When Fe4Ru8GaSi3 (space group R-3m, rhombohedral) is calculated with r2SCAN meta-GGA, the total magnetic moment per atom is 0.97 μ_B/atom. When Dy5Au2Bi (space group I4/mcm, tetragonal) is calculated with r2SCAN meta-GGA, the principal component of the electric field gradient at the bismuth site is -14.1 ×10²¹ V/m², the η_Q(Bi) is 0.00, the Bi NQCC (absolute value) is 144 MHz and the highest ν_NQR(Bi) is 24.0 MHz. We ran r2SCAN meta-GGA on Pd5Te6 (space group C2/m, monoclinic) and found that its small-sphere absorption in water over the 400–700 nm range is 33 μm²/μm³ and its small-sphere absorption in water over the 700–1350 nm range is 2.6 μm²/μm³. We ran DFT (PBEsol) on YNi2Zn3 (space group P6/mmm) and found that its electron-phonon resistivity at 300 K is 12.1 micro-ohm cm. We ran r2SCAN meta-GGA on HfTaO3N (space group P21) (at 300 K) and found that its median MFP of heat-carrying phonons is 54 nm, its median phonon group velocity (heat-carrying modes) is 3.0 km/s and its median relaxation time τ of the heat carriers is 15 ps. We ran r2SCAN meta-GGA on ScFe4Al8 (space group I4/mmm, tetragonal) and found that its principal component of the electric field gradient at the scandium site is 1.10 ×10²¹ V/m², its η_Q(Sc) is 0.00, its Sc NQCC (absolute value) is 5.85 MHz, its highest ν_NQR(Sc) is 1.25 MHz, its principal component of the electric field gradient at the iron site is -2.49 ×10²¹ V/m² and its η_Q(Fe) is 0.10. When La2CoPdO6 (space group R-3, rhombohedral) is calculated with HSE06 hybrid DFT, the calculated band gap E_g is 2.35 eV. When Ca3AlSb3 (space group Pnma) is calculated with HSE06 hybrid DFT, the calculated band gap E_g is 0.76 eV. As measured, it has a band gap of 0.65 eV. When a Cl_i center in MgIn2SnAs4 (space group I-42m, tetragonal) is calculated with r²SCAN+rVV10, against HSE06's band edges, the donor ionization energy is 0.09 eV, the acceptor CTL w.r.t. VBM is 0.82 eV and the deepest defect energy level (above the VBM or below the CBM, whichever is closer) is 0.09 eV. We ran DFT (PBEsol) on a v_Se^× center (next to 3 Ca, 1 Mn and 2 Sn) in Ca2MnSnSe4 (space group P2/m, monoclinic) (32-atom cell, from the pure elements) and found that its formation energy is 3.04 eV. When CaMnFe4O8 (space group R3m, rhombohedral) is calculated with r²SCAN+U, the calculated E_g (direct) is 1.22 eV. When Zn2SnSiP4 (space group I-4, tetragonal) is calculated with r2SCAN meta-GGA, the pressure derivative of the band gap is -11.9 meV/GPa, the calculated volume deformation potential of the band gap a_V is 0.98 eV, the calculated V(∂E_g^dir/∂V) is 1.32 eV and the bulk modulus (K) is 82.5 GPa. When ZrTiNiSi3 (space group Amm2, orthorhombic) is calculated with DFT (PBEsol), the formation energy from the elements is -0.61 eV per atom. We ran r2SCAN meta-GGA on V3Cr2Mn (space group P4/mmm, tetragonal) and found that its formation energy from the elements is -0.07 eV per atom. When cubic ZrC is calculated with r²SCAN+rVV10, the density of states N(E) averaged over approximately E_F ± 0.4 eV is 0.142 states/eV per atom. We ran r2SCAN meta-GGA on rhombohedral double perovskite Ba2BiSbO6 and found that its mean longitudinal optical phonon energy is 56 meV. When amorphous Si71B23Zr6 oxide is calculated with r²SCAN+rVV10 (remark: a learned potential made the glass), the mass per unit volume is 2.368 g/cm3, the Young's modulus is 54.075 GPa, the ⟨CN_cation⟩ is 3.827, the mean bond distance is 1.603 Å and the formation energy per atom is -2.909 eV per atom. When amorphous 56.2Ta2O5-43.8BaO (mol%) is calculated with r²SCAN+rVV10 (remark: a learned potential made the glass), the electronic contribution to the dielectric constant is 3.88 and the ε_s is 16.9. When 1T-PtS2 is calculated with HSE06+SOC, the undoped electrical conductivity over relaxation time along the a axis at 600 K is 5.4e-05 ×10¹⁸ per Ω m s, the undoped electrical conductivity over relaxation time along the a axis at 900 K is 0.0076 ×10¹⁸ per Ω m s, the conductivity-to-relaxation-time ratio (undoped, c direction, 600 K) is 6e-05 ×10¹⁸ per Ω m s and the conductivity-to-relaxation-time ratio (undoped, c direction, 900 K) is 0.0078 ×10¹⁸ per Ω m s. We ran r²SCAN+rVV10 shifted to the HSE06 gap on RbIrHCl6 (space group Pm, monoclinic) and found that its RI (long-wavelength limit) is 2.04, its high-frequency dielectric constant is 4.15, its refractive index at 589 nm is 1.90, its long-wavelength birefringence is 0.335, its birefringence at 589 nm is 0.413 and its direct absorption onset at α = 1 μm⁻¹ is 1.79 eV. We ran r²SCAN+SOC on Sr3Al2MoO9 (space group P-3m1, trigonal) and found that its Seebeck coefficient along a at zero doping and T = 900 K is 69 μV K⁻¹ and its Seebeck coefficient S_c of the undoped material at 900 K is -232 μV K⁻¹. When Ta2BC (space group Cmcm) is calculated with r2SCAN meta-GGA, the principal component of the electric field gradient at the boron site is -0.53 ×10²¹ V/m², the η_Q(B) is 0.56, the B NQCC (absolute value) is 0.524 MHz, the highest ν_NQR(B) is 0.275 MHz, the principal component of the electric field gradient at the carbon site is -1.03 ×10²¹ V/m² and the η_Q(C) is 0.09. We ran BLYP+SOC on Pu5Si3 (space group I4/mcm, tetragonal) and found that its density of states N(E) averaged over approximately E_F ± 0.4 eV is 2.636 states/eV per atom, its highest spin magnetic moment among all atomic sites is 4.721 μB and its magnitude of the largest atomic orbital magnetic moment is 2.238 μB. We ran r²SCAN0 on K3SmAs2S8 (space group C2/c, monoclinic) (remark: 4f levels left out) and found that its calculated E_g (direct) is 3.99 eV. As measured, it has a band gap of 2.2 eV (UV/vis/NIR spectroscopy).